DFT results

Crystal	Space group	System	lab value	Method	Remark	Result
cubic Fr2OsBr6	Fm-3m, cubic	-	-	r²SCAN+rVV10	-	energy above hull 0.0 meV/atom; density 6.02 g/cm³; formation energy with spin-orbit coupling -1.115 eV/atom
monoclinic Na2ZnGe2S6	Cc, monoclinic	-	-	r2SCAN	-	electron Frohlich coupling 1.95; electron polaron binding 59 meV; electron polaron mass 0.93 m_e; hole Frohlich coupling 2.94; hole polaron binding 89 meV; hole polaron mass 2.9 m_e
VPd6In	P4/mmm	-	-	r2SCAN	-	resistivity times mean free path along worst axis 39.2 ×10⁻¹⁶ Ω m²
α-CsHF2	I4/mcm, tetragonal	electrons in the conduction band	-	r²SCAN with spin–orbit coupling	-	highest power factor over relaxation time (300 K) 3.1 ×10¹⁰ W/(m K² s); highest power factor over relaxation time (600 K) 8.5 ×10¹⁰ W/(m K² s); highest power factor over relaxation time (900 K) 15 ×10¹⁰ W/(m K² s)
monoclinic Pb2TeO5	C2/c, monoclinic	-	-	r²SCAN shifted to the HSE06 gap	-	refractive index at 589 nm (at 10° from a) 2.30; refractive index at 589 nm (nearly perpendicular to the ab plane) 2.35; refractive index at 589 nm (along b) 2.38
Zn3BeAl8O16	P-4m2	-	-	r2SCAN	-	density 4.41 g/cm³; energy above competing phases 23 meV/atom; cohesive energy 5.89 eV/atom
tetragonal Zr2RuPtBi2	I-42d, tetragonal	-	-	r2SCAN	-	nearest neighbours (Ru–Bi) 2.76 Å; nearest neighbours (Zr–Ru) 2.78 Å; nearest neighbours (Zr–Pt) 2.81 Å
orthorhombic TiTa2Nb2B6	Cmmm, orthorhombic	-	-	r2SCAN	metallic, and in good metals electrons carry most of the heat	bulk over shear modulus 1.24; longitudinal sound speed 7.87 km/s; transverse sound speed 4.91 km/s; mean sound speed 5.41 km/s; Debye temperature 734 K; minimum lattice thermal conductivity 2.0 W/(m K)
F-43m beryllium telluride (110) deposited on F-43m copper(I) bromide (110)	-	-	-	HSE06	not checked against measurements	valence offset (film less substrate) 0.71 eV; conduction offset (film less substrate) 0.91 eV
Rh(111) on MoB2(10−14) (rhombohedral MoB2 structure)	-	-	-	r²SCAN+rVV10	this method failed its lab check	work of separation 4.27 J/m²; work of adhesion (at most twice the metal's surface energy) 4.27 J/m²; contact angle 53 degrees
monoclinic SbXeF7	P2_1/c, monoclinic	-	-	r2SCAN	-	r2SCAN gap without the coupling 3.43 eV
Ta2WMo3	Cmmm	-	-	r2SCAN	-	permittivity at 633 nm (ε1) -2.8; permittivity at 633 nm (ε2) 20
spinel NiCo2S4	-	-	-	r2SCAN	-	states at the Fermi level per eV per atom of its element (Ni 3d) 0.77; states at the Fermi level per eV per atom of its element (Co 3d) 0.44; states at the Fermi level per eV per atom of its element (S 3p) 0.29
cubic CO2	Pa-3, cubic	-	bulk modulus = 8 GPa (from measured speeds of sound)	r²SCAN+rVV10	-	bulk modulus 13 GPa
monoclinic AgGeIrO6	C2/c, monoclinic	-	-	r2SCAN	-	elastic constant (C44) 24.3 GPa; elastic constant (C55) 31.0 GPa; elastic constant (C66) 63.0 GPa; elastic constant (C15) 4.4 GPa; elastic constant (C25) 4.5 GPa; elastic constant (C35) 7.6 GPa
SrCu5Au7	Imm2	-	-	r2SCAN	-	interband ε2 (0.5 eV) 125; interband ε2 (0.75 eV) 78; interband ε2 (1 eV) 48; interband ε2 (1.25 eV) 25; interband ε2 (1.5 eV) 15; interband ε2 (2 eV) 11
monoclinic LaSbO4	P2_1/c, monoclinic	-	-	r2SCAN	-	mean Bader basin volume (La) 19.3 Å³; mean Bader basin volume (Sb) 9.1 Å³; mean Bader basin volume (O) 15.2 Å³
ZrCuAuAl	P-6m2	-	-	r2SCAN	-	states at the Fermi level per eV per atom of its element (Zr 4d) 1.05; states at the Fermi level per eV per atom of its element (Cu 3d) 0.12; states at the Fermi level per eV per atom of its element (Au 5d) 0.16; states at the Fermi level per eV per atom of its element (Al 3p) 0.50
GaAl4N2P3	I-4m2	+1.6% biaxial strain in the (001) plane	-	LDA	-	theoretical band gap 0.00 eV
monoclinic Sc3RhS6	C2/c, monoclinic	-	-	r²SCAN+D4	-	formation energy -1.78 eV per atom
triclinic PaHCl6	P-1, triclinic	-	-	r²SCAN+rVV10 shifted to the HSE06 gap	-	refractive index at long wavelengths 1.84; electronic permittivity 3.40; refractive index at 589 nm 1.89; birefringence at long wavelengths 0.195; birefringence at 589 nm 0.214; Abbe number 25
CaIn7	Fm-3m	-	-	r2SCAN	-	plasma frequency 7.54 eV; rms Fermi velocity 10.6 ×10⁵ m/s; resistivity times mean free path 9.73 ×10⁻¹⁶ Ω m²
YMgScS4	Imma	holes	-	r²SCAN with spin–orbit coupling	-	highest power factor over relaxation time (300 K) 12 ×10¹⁰ W/(m K² s); highest power factor over relaxation time (600 K) 35 ×10¹⁰ W/(m K² s); highest power factor over relaxation time (900 K) 50 ×10¹⁰ W/(m K² s)
rhombohedral CdGa4P4S	R3m, rhombohedral	Va_{P}, Wyckoff site 3a, x = 0, y = 0, z = 0.05	-	DD-RSH-CAM	further charges may be stable	transition level above valence band (+3/+1) 0.34 eV; transition level below conduction band (+3/+1) 2.17 eV; transition level above valence band (+1/0) 1.46 eV; transition level below conduction band (+1/0) 1.05 eV; transition level above valence band (0/-1) 1.53 eV; transition level below conduction band (0/-1) 0.98 eV
monoclinic Mg3W3Si4O10S6F2	Cm, monoclinic	temperature: 300	-	Boltzmann equation in the hybrid HSE06+D3	-	mean lattice thermal conductivity at 300 K by the Boltzmann equation in HSE06 41.84 W/(m K); mean width of the phonons, as a share of their frequency, at 300 K by the Boltzmann equation in HSE06 0.69 %; share of the lattice thermal conductivity that is tunnelling between modes at 300 K by the Boltzmann equation in HSE06 1.81 %
monoclinic Li2H4TeO6	C2/c, monoclinic	-	-	r²SCAN+rVV10	-	energy above hull 0.0 meV/atom; cohesive energy 3.91 eV/atom; density 3.75 g/cm³; formation energy with spin-orbit coupling -1.430 eV/atom
hexagonal FeB2	P6_3/mmc, hexagonal	-	-	r2SCAN	-	largest atomic moment 0.90 μB; magnetisation 0.00 T; size of the spin polarisation at Fermi level 0.00 %; lead of parallel spins over the best other order -24 meV per magnetic atom
tetragonal ZrTa2Al4	I4/mmm, tetragonal	-	-	r2SCAN	-	electron phonon coupling lambda 0.17; three lowest branches share of lambda 29 %; superconducting temperature 0.00 K; superconducting temperature anisotropic 0.00 K; Sommerfeld coefficient with phonon enhancement 3.9 mJ/(K² mol of formula units); states of both spins at Fermi level 0.20 per eV per atom
orthorhombic Ba2ReO3N	Cmcm, orthorhombic	-	-	r2SCAN	-	sizes of spin moments (with spin-orbit coupling, Re) 0.17 μB; net spin moment (with spin-orbit coupling) 0.41 μB per formula unit
cubic MgTiIrGa	F-43m, cubic	-	-	SCAN+rVV10	-	theoretical band gap 1.24 eV
monoclinic Ca5MgLa4	P2/m, monoclinic	-	-	PBEsol	-	formation energy 0.03 eV per atom
Ni2Pt	C2/m	-	-	r2SCAN	-	site moments (Pt) 0.38 μB